With r2SCAN, we obtain for BiGa$_{2}$Sr$_{6}$ (Immm) a magnetic moment of 0.10 μB/atom.
Calculations on orthorhombic Ta$_{3}$N$_{5}$(001) on TiO$_{2}$(101) [I4$_{1}$/amd] with r2SCAN+rVV10 yield a work of separation of 1.71 J m-2, a minimum distance across the interface d$_{min}$ of 2.06 angstrom and a dipole potential step across the interface of -1.02 eV.
With G₀W₀@r2SCAN, we obtain for Sc3S4 (Cmmm) (start: r²SCAN) a G0W0 quasiparticle weight at the Fermi level (r2SCAN starting point) of 0.63, a reduction in band dispersion at E$_{F}$ by G₀W₀ corrections to r²SCAN of -2 % and an occupied quasiparticle bandwidth from one-shot GW on r2SCAN of 1.13 eV.
Calculations on high-temperature Ba$_{3}$YB$_{3}$O$_{9}$ (temp. 600 K) with r2SCAN yield a phonon frequency below which 50% of the heat is carried of 46 1/cm and a phonon frequency below which 90% of the heat is carried of 131 1/cm.
With a hybrid's calculation of manganese's light (HSE06 ΔSCF on r2SCAN+U's structure, scaled to measurement), we obtain for Sr2SiAs2TeO12 (C2/m) a luminescence energy of divalent manganese of 2.57 eV.
Calculations on rocksalt potassium hydride with vdW-DF-cx yield a mean atomic volume of 22.6 Å^3/atom. When it is measured, the volume is 23.15 Å³/atom (diffraction).
Calculations on Ni$_{2}$Pt$_{3}$Fe$_{2}$ (Cm) (-1% equibiaxial strain in (010)) with PBEsol yield a mean density of states in a window of roughly ±0.2 eV centred on E$_{F}$ of 1.030 states/eV per atom, a spin polarization near E$_{F}$ of -46.54 %, a largest on-site spin moment of 2.889 Bohr magnetons, a strain-induced change in total energy of 3.803 meV atom⁻¹ and a mean in-plane normal stress in the tension-positive convention of -4.222 GPa.
With r2SCAN, we obtain for Co$_{3}$FeB$_{4}$ (Pm) a magnetic moment at the Fe site of 1.67 Bohr magnetons.
With r2SCAN, we obtain for Ti$_{2}$Cr$_{2}$GaS$_{8}$ (Imm2) a magnetisation μ$_{0M}$ of 0.33 T and a spin polarisation P(E$_{F}$) of 61 %.
With HSEsol, we obtain for cesium thiocyanate (Pnma) an incompressibility of 13 GPa. In experiments on CsSCN (Pnma), the bulk modulus is 13.2 GPa (adiabatic).
With r2SCAN, we obtain for a silver interstitial (Ag$_\text{i}$) in glassy gallium-oxygen (40 at.% Ga and 60 at.% O) (avg. over sites) (remark: the same calculation in HSE06 failed its lab check; a learned potential made the glass) a (2+/+) charge transition level above the VBM of 0.21 eV.
Calculations on La4PSeS2 (P2/m) with r2SCAN+rVV10 yield a closest La–S contact distance of 2.93 angstrom, a closest La–P contact distance of 2.95 angstrom and a closest La–Se contact distance of 3.04 angstrom.
With r2SCAN + spin-orbit coupling, we obtain for holes in TiFeTe (F-43m) (remark: The undoped crystal's own electrons and holes change the coefficient by 10 μV/K or more up to 10¹⁸ per cm³ at 900 K, and the second set's often at heavier doping and lower temperature too. Those values hang on the gap, and on giving electrons and holes the same relaxation time. r2SCAN usually makes a gap too narrow) a Seebeck coefficient at 900 K and a carrier concentration of 1e+18 cm⁻³ of 734 uV/K, a Seebeck coefficient at 900 K and a carrier concentration of 1e+19 cm⁻³ of 651 uV/K, a Seebeck coefficient at 900 K and a carrier concentration of 1e+20 cm⁻³ of 454 uV/K and a Seebeck coefficient at 900 K and a carrier concentration of 1e+21 cm⁻³ of 261 uV/K.
Calculations on tellurium-site fluorine (F$_\text{Te}$) in ZnAg$_{2}$SiTe$_{4}$ (I-4) (at the chemical potential limit most favorable to the defect) with r2SCAN+rVV10 with HSE06 band edges yield a formation energy at the VBM for charge state +1 of 1.28 eV and a formation energy at the VBM for charge state -1 of 3.32 eV.
With r2SCAN, we obtain for Sn$_{3}$Gd$_{5}$O (I4/mcm) a magnetic moment at the O site of -0.05 Bohr magnetons.
Calculations on tin-site chromium (Cr$_\text{Sn}$) in Sn$_{2}$Al$_{2}$Ca$_{2}$O$_{9}$ (Pbcn) with r2SCAN with HSE06 band edges yield an emission FWHM at room temperature for hole capture in charge state -1 of 0.67 eV.
With r2SCAN with HSE06 band edges, we obtain for an indium-on-scandium antisite defect (In$_\text{Sc}$) in InScAg$_{2}$O$_{4}$ (P-3m1) (Δμ from equilibrium with the host's decomposition products) an E$_{form}$ (E$_{F}$ at midgap) of 0.23 eV.
Calculations on In$_{2}$Sc$_{2}$YN$_{5}$ (R-3m) ((0001) biaxial strain, ε$_{∥}$ = -2.25%, ε$_{⊥}$ = 0) with r2SCAN yield a mean distance to the closest neighbouring atom of 2.278 angstrom, a shortest Sc nearest-neighbour distance of 2.240 angstrom and a longest center-to-vertex distance in the Sc coordination polyhedron of 2.268 angstrom.
With r2SCAN, we obtain for Ga$_{4}$Ag$_{3}$Mg$_{2}$ (C2/m) (remark: elastically unstable) a stiffness matrix element C$_{44}$ of 20.8 GPa, a stiffness matrix element C$_{55}$ of 18.1 GPa, a stiffness matrix element C$_{66}$ of 3.9 GPa, a stiffness matrix element C$_{15}$ of -11.6 GPa, a stiffness matrix element C$_{25}$ of 5.8 GPa and a stiffness matrix element C$_{35}$ of 4.2 GPa.
Calculations on K3La2USe6 (C2/m) with r2SCAN+rVV10 yield an energy above the convex hull of 1 meV atom⁻¹, a cohesive energy of 4.73 eV atom⁻¹, a D$_{calc}$ of 4.88 g/cm³ and a formation energy with SOC of -1.930 eV atom⁻¹.
With r2SCAN, we obtain for Ca4NiPt (C2/c) a magnetic moment of 0.02 μB/atom.
Calculations on HgRbSbSe$_{3}$ (0 1 0) (P2$_{1}$/c) (a half layer of Sb termination above 2 Se) with r2SCAN+rVV10 yield a mean tensile surface stress (τ$_{11}$ + τ$_{22}$)/2 of -0.2 N/m.
Calculations on NbCoSe$_{4}$ (Pmn2$_{1}$) with r2SCAN+rVV10 yield a Co 3d PDOS per atom integrated over occupied states of 7.7, an E$_{F}$-referenced center of mass of the occupied Co 3d partial DOS of -2.11 eV, a Nb 4d PDOS per atom integrated over occupied states of 4.1, a Se 4p PDOS per atom integrated over occupied states of 4.3 and an E$_{F}$-referenced center of mass of the occupied Se 4p partial DOS of -3.38 eV.
With r2SCAN, we obtain for B4 magnesium sulfide an in-plane (ab) hole effective mass of 3.3 m₀ and a hole mass parallel to the c-axis of 0.59 m₀.